crystal & space group & system & theory & result & observed \\
\hline
GaTe & - & two-dimensional crystal, untwisted bilayer, Te facing a hollow of the other layer & PBE+D3(BJ) & interlayer binding energy E$_{b}$ of the two sheets 0.307 J m⁻² & - \\
hexagonal BaTiS$_{3}$ & P6$_{3}$/mmc, No. 194 & - & r2SCAN+rVV10 & formation energy per atom -1.97 eV/atom & - \\
Si2SeS3 & Cm & - & HSE06@PBE & calculated VBM–CBM gap 3.31 eV & - \\
tetragonal CuRh$_{2}$O$_{4}$ & - & - & r²SCAN & bulk elastic modulus 176 GPa & - \\
ZrSiO$_{4}$ & F$\bar{4}$3m, No. 216 & under 1.5 GPa & GW (G0W0@LDA) & calculated E$_{g}$^dir 7.290 eV & - \\
Ag$_{3}$Al & Fm$\bar{3}$m, No. 225 & - & PBEsol & density 8.941 g/cm3; average nearest-neighbour interatomic distance 2.765 Å; unit cell dimension a 6.386 Å; average Ag-site bond length (8 nearest neighbors) 2.765 Å & Ag3Al (Mn type (cP20), P4332): density = 8.7 g/cm³ \\
BiOF & P$\bar{6}$2m, No. 189 & - & r²SCAN & formation energy per atom -1.75 eV/atom & - \\
TiWRuAl & F-43m & - & optB88-vdW & formation energy per atom -0.17 eV/atom & - \\
HeCoF$_{3}$ & Cmmm, No. 65 & - & r2SCAN+U & density 3.60 g/cm3; decomposition energy (negative if stable) 34 meV/atom & - \\
ScAl$_{2}$N$_{3}$ & I$\bar{4}$m2, No. 119 & - & PBEsol & elastic tensor component C$_{33}$ 244.4 GPa; elastic tensor component C$_{44}$ 78.92 GPa; Poisson's ratio (Voigt–Reuss–Hill average) 0.328; longitudinal wave speed c$_{L}$ in a polycrystal 9.020 km/s; speed of sound (shear waves, polycrystal) 4.563 km/s; Debye characteristic temperature from elastic data 671.5 K & - \\
marcasite-type NaO$_{2}$ & - & - & r²SCAN & bulk elastic modulus 36 GPa & - \\
Li$_{2}$Mg$_{2}$BN$_{3}$ & P$\bar{4}$m2, No. 115 & - & r²SCAN & density 2.06 g/cm3; decomposition energy (negative if stable) 23 meV/atom; cohesive energy per atom 4.35 eV/atom & - \\
SrS$_{5}$O$_{16}$ & P1, No. 1 & - & r2SCAN+rVV10 & net spin moment 0.00 Bohr magnetons per atom & - \\
NaCa$_{4}$(BO$_{3}$)$_{3}$ & Ama2, No. 40 & - & r²SCAN & atomic volume 11.5 Å³ per atom & volume = 11.50 Å³/atom (295 K, diffraction) \\
Be-doped GaSb (10^18.85 cm⁻³) grown at 550 °C with an anion share of 0.5 & - & - & HSE (33% exact exchange) defect energies in mass action & log₁₀(p/cm⁻³) 18.85; chemical-potential supersaturation -0.271 eV & - \\
BaAg$_{2}$Se$_{2}$ & P$\bar{3}$m1, No. 164 & - & r²SCAN & net spin moment 0.00 Bohr magnetons per atom & - \\